Simulation summary

1. Y₈NTe₃S₃ [#166]: r²SCAN+rVV10 absorption of a small sphere in water (400 to 700 nm) 28 μm²/μm³, absorption of a small sphere in water (700 to 1350 nm) 7.2 μm²/μm³
2. YAuTe₂ [#46]: hybrid DFT (HSE06) calculated least direct gap 0.90 eV, calculated band gap with spin-orbit coupling 0.32 eV, calculated least direct gap with spin-orbit coupling 0.74 eV
3. kagome-staircase manganese orthovanadate: r²SCAN+U volume 11.9 Å³ per atom; vs experiment: volume 11.96 Å³/atom (153 K, diffraction)
4. ThB₂O₅ [#15]: r²SCAN shifted to the HSE06 gap onset of direct absorption at 1 per μm 7.06 eV, calculated onset above band gap 0.12 eV, onset of direct absorption at 10 per μm 7.18 eV, direct absorption at 589 nm 0.00 per μm, efficiency of an ideal solar cell 0.5 μm thick by direct absorption 0.0 %
5. In2AsP [P-4m2], O on As's site: r²SCAN+rVV10 with HSE06 band edges transition level above valence band (+1/0) 0.83 eV, transition level below conduction band (+1/0) 0.05 eV
6. SiC6N4H8F6 [Cmmm]: r²SCAN+rVV10 shifted to the HSE06 gap onset of direct absorption at 1 per μm 4.98 eV, calculated onset above band gap 0.46 eV, onset of direct absorption at 10 per μm 5.55 eV, direct absorption at 589 nm 0.00 per μm, efficiency of an ideal solar cell 0.5 μm thick by direct absorption 0.0 %
7. L12-ordered CuAu₃ (100)/tetragonal TeO₂ (100): r²SCAN+rVV10 (remark: this method failed a lab check: work of separation) work of separation 0.791 J/m²
8. AgTaS₃ [#63], point defect Pm_Ag, at the chemical potential limit most favorable to the defect: r²SCAN with HSE06 band edges (remark: further charges may be stable) formation energy with Fermi level in mid gap 1.87 eV
9. γ-manganese tetraphosphide, point defect Hᵢ: r²SCAN with HSE06 band edges unpaired electrons (charge +1) 0.00, unpaired electrons (charge 0) 1
10. Y₃Ni₁₉B₁₀ [#12]: DFT (r2SCAN) electrons per atom (filled shells, Y 4d) 2.2, band centre from the Fermi level (filled shells, Y 4d) -3.47 eV, electrons per atom (filled shells, Ni 3d) 8.8, band centre from the Fermi level (filled shells, Ni 3d) -2.44 eV, electrons per atom (filled shells, B 2p) 2.8, band centre from the Fermi level (filled shells, B 2p) -4.62 eV
11. GdYAg2Se4 [Cmm2]: r²SCAN shifted to the HSE06 gap calculated onset above band gap 0.51 eV, onset of direct absorption at 10 per μm 2.83 eV, direct absorption at 589 nm 0.0069 per μm, efficiency of an ideal solar cell 0.5 μm thick by direct absorption 11.6 %
12. Mg₂ScTaO₆ [#146], at T = 300 K: DFT (r2SCAN) lattice thermal conductivity (a) 8.3 W/(m K), lattice thermal conductivity (b) 8.3 W/(m K), lattice thermal conductivity (c) 8.4 W/(m K)
13. BaLa₂Au₆ [#191]: DFT (r2SCAN) (remark: metallic, and in good metals electrons carry most of the heat) bulk over shear modulus 4.76, longitudinal sound speed 2.82 km/s, transverse sound speed 1.14 km/s, mean sound speed 1.30 km/s, Debye temperature 131 K, minimum lattice thermal conductivity 0.33 W/(m K)
14. Ba₂Ag₃In₂ [#63]: DFT (r2SCAN) plasma frequency 3.19 eV, rms Fermi velocity 4.78 ×10⁵ m/s, resistivity times mean free path 25.1 ×10⁻¹⁶ Ω m², lowest plasma frequency 2.85 eV, highest plasma frequency 3.53 eV, resistivity times mean free path along best axis 22.5 ×10⁻¹⁶ Ω m²
15. rhombohedral Y₂Co₁₇: DFT (r2SCAN) volume 12.6 Å³ per atom
16. K₂SeO₃ [#164]: r²SCAN+D3(BJ) formation energy -1.64 eV per atom; vs experiment: K2SeO3 (phase not stated): formation enthalpy -982 kJ/mol, or -1.7 eV/atom (298 K)
17. Sc₅P₂ [#2]: DFT (r2SCAN) elastic constant (C45) 1.9 GPa, elastic constant (C46) -2.7 GPa, elastic constant (C56) 2.8 GPa
18. ZrTe [P-6m2]: DFT (r2SCAN) interband ε2 (0.5 eV) 22, interband ε2 (0.75 eV) 19, interband ε2 (1 eV) 19, interband ε2 (1.25 eV) 23, interband ε2 (1.5 eV) 22, interband ε2 (2 eV) 14
19. La₂NiPt [#11]: DFT (r2SCAN) formation energy -0.76 eV per atom
20. Li₂SrNiH₈ [#164]: DFT (r2SCAN) electrons per atom (filled shells, Ni 3d) 8.7, band centre from the valence band top (filled shells, Ni 3d) -3.68 eV, electrons per atom (filled shells, H 1s) 1.4, band centre from the valence band top (filled shells, H 1s) -3.58 eV
21. Li3MnTi2S6 [C2/m]: DFT (r2SCAN) nearest neighbours (Ti–S) 2.43 Å, nearest neighbours (Li–S) 2.52 Å, nearest neighbours (Mn–S) 2.54 Å
22. LaSc₂Ga₄ [#71]: DFT (r2SCAN) electrons per atom (filled shells, Ga 4s) 1.1, band centre from the Fermi level (filled shells, Ga 4s) -6.48 eV, electrons per atom (filled shells, Ga 4p) 2.4, band centre from the Fermi level (filled shells, Ga 4p) -2.24 eV
23. LaTeBr [#62]: r²SCAN+rVV10 volume 30.2 Å³ per atom
24. cubic yttrium oxide, point defect Bᵢ: r²SCAN with HSE06 band edges (remark: further charges may be stable) unpaired electrons (charge +3) 0.00, unpaired electrons (charge +1) 0.00, unpaired electrons (charge 0) 1, unpaired electrons (charge -1) 0.00
25. YTaPt₂Sn₂ [#31]: DFT (r2SCAN) mean Bader basin volume (Y) 15.2 Å³, mean Bader basin volume (Ta) 16.0 Å³, mean Bader basin volume (Pt) 26.7 Å³, mean Bader basin volume (Sn) 23.4 Å³
26. Hf₄Mo [#166]: DFT (PBEsol) volume 20.0 Å³ per atom
27. manganese(II,III) oxide [#141], at T = 600 K: r²SCAN+U frequency below which heat is carried (50%) 81 cm-1, frequency below which heat is carried (90%) 302 cm-1
28. BaIr₂O₆ [#162]: DFT (r2SCAN) volume 15.1 Å³ per atom
29. La4Zn4SiGe3 [C2]: hybrid DFT (HSE06) volume 23.0 Å³ per atom
30. Na2CaP2S6·8H2O [C2/c]: r²SCAN+rVV10 shifted to the HSE06 gap refractive index at 589 nm (at 31° from c) 1.88, refractive index at 589 nm (at 57° from a) 1.92, refractive index at 589 nm (along b) 1.92
31. Sb₂Po₂Te [#12]: r²SCAN+rVV10 calculated least direct gap 0.27 eV
32. Nb₆SI₉ [#2]: r²SCAN+rVV10 hole mass (at 3° from [111]) 3.4 m_e, hole mass (at 21° from a) 5.9 m_e, hole mass (at 18° from [01−1]) 8.2 m_e